Calculated properties

[r²SCAN] Hf3Zr4Co2 (C2/m): magnetization M = 0.0 μB per atom
[PBEsol] Ta₃TiO₈ (No. 121): magnetization M = 0.2 μB per atom
[r²SCAN+U] MnGa₄O₈ (No. 12): magnetization M = 0.2 μB per atom
[r²SCAN] Sc₈Zr₁₆AuC₂₀SCl₆ (No. 156): magnetization M = 0.0 μB per atom
[HISS] PdMn₇ (No. 225), biaxial ε_∥ = -3%, (001) plane (remark: doubtful: the cells may be in different spin or electronic states, so their differences needn't come from the stated change): magnetization M = 2.3 μB per atom
[r²SCAN+SOC] CuSiSO₂ (No. 26): magnetization M = 0.1 μB per atom
[r²SCAN+rVV10] Ca₂NiIr (No. 160): magnetization M = 0.0 μB per atom
[r²SCAN] CaAlGe₂ (No. 164): magnetization M = 0.0 μB per atom
[r²SCAN] Ba₆Re₂N₆O (No. 148): magnetization M = 0.0 μB per atom
[rVV10] γ′-Ni₃Al: magnetization M = 0.2 μB per atom [measured: saturation moment per atom 0.0575 μB (L12)]
[LDA (VWN)] FeCo₅Ga₂ (No. 139), +2% uniaxial deformation along [100]: magnetization M = 1.1 μB per atom
[r²SCAN] ZrB₃ (No. 166): magnetization M = 0.0 μB per atom
[r²SCAN+U] Cs2AcNp2O7 (P21): magnetization M = 0.0 μB per atom
[HSE06] Fe5SiAs (P4/mmm), -3% biaxial strain in the (001) plane, other dimensions held: magnetization M = 1.9 μB per atom
[LDA] fluorite-type PtSn₂: magnetization M = 0.0 μB per atom
[OFR2] Fe₃CoSi₄ (No. 146): magnetization M = 0.3 μB per atom
[r²SCAN] HfZr₂Co₂ (No. 127): magnetization M = 0.0 μB per atom
[HSE12s] FeCo₃Ga₂ (No. 123), (110) slab, film thickness 6.0 Å (remark: doubtful: the cells may be in different spin or electronic states, so their differences needn't come from the stated change): magnetization M = 1.4 μB per atom
[HSE06] Co₃Cu₂ (No. 166): magnetization M = 1.1 μB per atom
[vdW-DF2] CeSi (No. 62): magnetization M = 0.6 μB per atom [measured: saturation moment per atom 0.875 μB (orthorhombic FeB-type, single crystal)]
[r²SCAN] SrAg₂F₆ (No. 63): magnetization M = 0.0 μB per atom
[r²SCAN+rVV10] PaCCl (No. 12): magnetization M = 0.0 μB per atom
[r²SCAN] Li₃Sr₃Ni₄N₄ (No. 71): magnetization M = 0.0 μB per atom
[r²SCAN+U] MnFeSc₂O₆ (No. 150) (remark: the magnetic order is undecided): magnetization M = 0.3 μB per atom